DFT results

Calculations on Cu₃B₇O₁₃ [F4̄3c] with r2SCAN+U yield a volume per atom of 9.4 Å^3/atom. With PBEsol, we obtain for TaZrLa₂Ge₂ [Immm] a volume per atom of 23.4 Å^3/atom. With r2SCAN, we obtain for Ta₄MnSe₈ [P6₃/mmc] a volume per atom of 21.3 Å^3/atom. With PBEsol, we obtain for Si₂CGe [I4̄2d] (biaxially strained by -1.5% in the (001) plane) a volume per atom of 14.5 Å^3/atom. With mBEEF, we obtain for AuAgIr₂Hf₈ [I4/mmm] a volume per atom of 19.0 Å^3/atom. Calculations on AlPt₆Hf [P4/mmm] with r2SCAN yield a volume per atom of 15.4 Å^3/atom. Calculations on rhombohedral sodium azide (initial symmetry R3̄m) with r2SCAN yield a volume per atom of 14.2 Å^3/atom. Calculations on Ca₅Si₄ [C2/m] with r2SCAN yield a volume per atom of 24.9 Å^3/atom. Calculations on Al₄BaSe₇ [Pc] with r2SCAN yield a volume per atom of 26.8 Å^3/atom. Experiment gives it a volume of 25.32 Å³/atom (93 K, diffraction). With r2SCAN, we obtain for RuFeSi₂ [P4/mmm] a volume per atom of 11.4 Å^3/atom. With GFN1-xTB (tight binding), we obtain for Ge5C [P-6m2] a volume per atom of 20.5 Å^3/atom. With WC, we obtain for RuLa₃Mg [Pm3̄m] a volume per atom of 33.0 Å^3/atom. Calculations on Cs2SrF4 [I4/mmm] (+1% biaxial strain in the (001) plane) with BLYP yield a volume per atom of 26.2 Å^3/atom. With rev-vdW-DF2, we obtain for gamma-platinum dibismuthide a volume per atom of 26.4 Å^3/atom. As measured, PtBi2 (Pa-3) has a volume of 25.09 Å³/atom (diffraction). With r2SCAN, we obtain for SnPdRhLa [P6̄m2] a volume per atom of 21.7 Å^3/atom. With r2SCAN, we obtain for B2 MgTl [Pm-3m] a volume per atom of 23.9 Å^3/atom. When it is measured, the volume is 23.88 Å³/atom (diffraction). Calculations on TaAu [Cmme] with r2SCAN yield a volume per atom of 17.6 Å^3/atom. With r2SCAN+U, we obtain for CoMnAsO6 [C2/c] a volume per atom of 9.5 Å^3/atom. Calculations on monoclinic hafnium dioxide [P2₁/c] with PBE0 yield a volume per atom of 11.6 Å^3/atom. Experimentally, it has a volume of 11.53 Å³/atom (diffraction). Calculations on In₃Ni₈Ag [R3m] (under 10 GPa) with r2SCAN yield a volume per atom of 12.6 Å^3/atom. With r2SCAN, we obtain for SrAg2GeS4 [I222] a volume per atom of 22.6 Å^3/atom. With PET-MAD-S 1.6 (machine-learned potential), we obtain for WC-type zirconium monotelluride (-3% [11̄00] uniaxial strain) a volume per atom of 24.1 Å^3/atom. When unstrained ZrTe (P-6m2) is measured, the volume is 23.68 Å³/atom (diffraction). With GAM, we obtain for Ge₄SiC [P3m1] a volume per atom of 19.8 Å^3/atom. Calculations on thorium nitride fluoride (ThNF) [R3̄m] with r2SCAN yield a volume per atom of 15.7 Å^3/atom. Calculations on Pt₂PdLa₂Ca₂ [C2/m] with r2SCAN yield a volume per atom of 28.6 Å^3/atom. Calculations on Pd₉Ce₂Sb₃ [Cmcm] with r2SCAN yield a volume per atom of 18.8 Å^3/atom. In experiments on Pd9Ce2Sb3 (Cmcm), the volume is 18.48 Å³/atom (diffraction). Calculations on G-phase Ni₁₆Ti₆Ge₇ with r2SCAN yield a volume per atom of 12.4 Å^3/atom. With r2SCAN, we obtain for Ra4Ni3CoS8 [Amm2] a volume per atom of 24.0 Å^3/atom. With LDA, we obtain for nickeline (nickel monoarsenide) (biaxially strained by +2.25% in the (0001) plane) a volume per atom of 13.9 Å^3/atom. Experimentally, unstrained NiAs (P63/mmc) has a volume of 14.07 Å³/atom (diffraction). With r2SCAN, we obtain for Cu₄Mn₃Si [R3̄m] a volume per atom of 12.6 Å^3/atom. With r2SCAN, we obtain for Al₄Ni₃Ru₂W [P4mm] a volume per atom of 12.7 Å^3/atom. With optB88-vdW, we obtain for SnTaZrS₆ [Cm] a volume per atom of 22.4 Å^3/atom.